Simulation summary

compound  symmetry  case  functional  result  lab value
AgPtF4  I4/mcm  -  r2SCAN meta-GGA  splitting between the top valence band and the next same-spin band 0.00 eV  -
cubic Y3Cu3Sb4  I-43d  electron transport  HSE06 with spin–orbit coupling  S at carrier concentration 1e+18 cm⁻³ and T = 900 K -166 uV/K; S at carrier concentration 1e+19 cm⁻³ and T = 900 K -280 uV/K; S at carrier concentration 1e+20 cm⁻³ and T = 900 K -163 uV/K; S at carrier concentration 1e+21 cm⁻³ and T = 900 K -76 uV/K  -
zircon-type scandium(III) phosphate  -  electron transport  HSE06 with spin–orbit coupling  maximum PF/τ at 300 K 37 ×10¹⁰ W/(m K² s); maximum PF/τ at 600 K 48 ×10¹⁰ W/(m K² s); maximum PF/τ at 900 K 46 ×10¹⁰ W/(m K² s)  -
hcp Y  P63/mmc  -  vdW-DF-cx  elastic stiffness coefficient c33 84.9 GPa; elastic stiffness coefficient c44 26.5 GPa  C33 = 76.9 GPa (hcp, single crystal, 300 K), C44 = 24.3 GPa (hcp, 300 K)
monoclinic Ba2MnP2O8  C2/m  -0.8% biaxial strain in the (001) plane  HISS  directionally averaged hole effective mass (harmonic mean) 1.765 m0; largest single-site spin moment (m_max) 4.365 μ_B; energy relative to the unstrained structure 1.034 meV per atom; ⟨σ∥⟩ (tension positive) -1.282 GPa  -
tetragonal Ac2MgGa7  P-4m2  -  r2SCAN meta-GGA  hyperbolic spectral bandwidth Δ(ħω) 0.00 eV; interband ε2 averaged over 800–2500 nm 44  -
beta-trilithium tantalate  C2/c  -  HSE06 hybrid DFT  calculated band gap 6.2 eV  smallest direct gap = 4.85 eV (diffuse reflectance)
triclinic C4H13N3NiO6V2  P-1  -  r2SCAN+rVV10  conduction-band effective mass at 12° to the b direction 6.3 m0; conduction-band effective mass at 4° from the a axis 30 m0  -